DFT (r2SCAN) gives v_{Si}–P_{Si} in zirconium(IV) silicate (I41/amd, #141) (remark: P_Si–v_Si can rearrange into a lower defect; v_Si can rearrange into a lower defect) an E_bind (positive = bound) for (P_{Si}-v_{Si})⁻³ formed from P_{Si}⁺¹ + v_{Si}⁻⁴ of 1.06 eV.
SevenNet-l3i5 (machine-learned potential) gives KTl2TaO4 (potassium thallium tantalum oxide) (Cm, #8) a ΔEf of -1.87 eV/atom.
hybrid DFT (HSE06) predicts that cubic germanium(II) telluride has a calculated smallest valence-to-conduction band separation at the same k-point of 0.42 eV.
r²SCAN+rVV10 with HSE06 band edges gives 1L-MoSSe/1L-WTe2 (remark: this method failed a lab check: barrier for holes) a barrier height for holes going from WTe2 to MoSSe of 0.852 eV.
r²SCAN+rVV10 gives ordered Y2Te0.5Se2.5 (C2/m, #12) a convex hull distance ΔE_hull of 97 meV/atom, a cohesive energy (E_coh) of 5.35 eV/atom, a theoretical density of 4.88 g/cm3 and an E_form (SOC) of -2.008 eV/atom.
Experimentally, NaH (Fm-3m) has a volume of 14.53 Å³/atom (diffraction). DFT-PBE gives NaH (Fm-3m) a volume per atom of 14.1 Å³ per atom.
DFT (r2SCAN) predicts that GdNi2Si2 (I4/mmm) has a maximum spin moment within an atomic sphere of 7.10 μ_B.
r²SCAN-L predicts that ε-elemental iron (+0.75% biaxial strain in the (11-20) plane) has a DOS near EF (about ±0.2 eV) of 1.284 states/eV per atom, an average vF of 3.543 10⁵ m/s, a strain-induced change in total energy of 1.739 meV/atom and a mean in-plane stress (negative in compression) of 4.602 GPa.